Calculated properties

Crystal	Symmetry	System	experiment	Functional	Result
rhombohedral MgTeCl₆	#146	-	-	G₀W₀@r2SCAN	calculated band gap by G0W0 to which the spectrum is moved 4.96 eV; calculated band gap by G0W0 4.96 eV
BaSbS3	P21/c	gap: G0W0, wavelength: 589, thickness: 500	-	G₀W₀@r2SCAN	calculated band gap by G0W0 to which the spectrum is moved 3.33 eV
Rb2Ni3Se4	Fddd	gap: G0W0, wavelength: 589, thickness: 500	-	G₀W₀@r2SCAN	calculated band gap by G0W0 to which the spectrum is moved 1.28 eV
orthorhombic InMgCl₃	#62	gap: G0W0, wavelength: 230, thickness: 500	-	G₀W₀@r2SCAN	calculated band gap by G0W0 to which the spectrum is moved 3.86 eV; calculated band gap by G0W0 3.86 eV
tetragonal niobium pentoxide (Nb₂O₅)	#141	gap: G0W0, wavelength: 589, thickness: 500	Nb2O5 (orthorhombic T-phase, Pbam): band gap = 3.42 eV (powder, UV-vis spectroscopy)	G₀W₀@r2SCAN	calculated band gap by G0W0 to which the spectrum is moved 3.05 eV
cubic boron phosphate (BPO₄)	#218	gap: G0W0, wavelength: 157, thickness: 500	-	G₀W₀@r2SCAN	calculated band gap by G0W0 to which the spectrum is moved 10.74 eV